DFT results

Fe6Ni5Ga [Immm]; DFT (r2SCAN); incompressibility: 187 GPa
trigonal Ba6IrO [P-31m]; hybrid DFT (HSE06); incompressibility: 13 GPa
orthorhombic Ga2SiSe [Pna2_1]; r2SCAN+rVV10; incompressibility: 66 GPa
tetragonal ZrZnAg2 [I-4m2]; PET-OMAD-S (machine-learned potential); incompressibility: 115 GPa
filled β-Mn-type Mo3Pd2N; DFT (r2SCAN); incompressibility: 287 GPa [experiment: bulk modulus 333 GPa (cubic, 300 K, high-pressure powder XRD in diamond-anvil cell)]
trigonal Nb3TeI7 [P3m1]; r2SCAN+rVV10; incompressibility: 28 GPa
CoNi2Ir [I-4m2]; DFT (r2SCAN); incompressibility: 239 GPa
tetragonal Cu3ZnTe4 [I-42m]; r2SCAN+rVV10; incompressibility: 62 GPa
Al4NP2As [Pm], on the lattice of Ga4NP2As; DFT (PBEsol); incompressibility: 90 GPa
tetragonal MgMnP [P4/nmm]; DFT (r2SCAN); incompressibility: 69 GPa
trigonal Hg4Si3GeTe4 [P3m1]; rVV10; incompressibility: 14 GPa
orthorhombic LaRh5Si2 [Immm]; DFT (r2SCAN); incompressibility: 179 GPa
orthorhombic CsCoCl3·2H2O [Pcca]; r2SCAN+U; incompressibility: 21 GPa
orthorhombic CsNiO2 [Cmce]; r2SCAN+U; incompressibility: 33 GPa
tetragonal Cu2MgGeTe4 [I-42m]; DFT (PBEsol); incompressibility: 52 GPa
tetragonal ScZr2Mg [I-4m2]; PET-OMAD-S (machine-learned potential); incompressibility: 74 GPa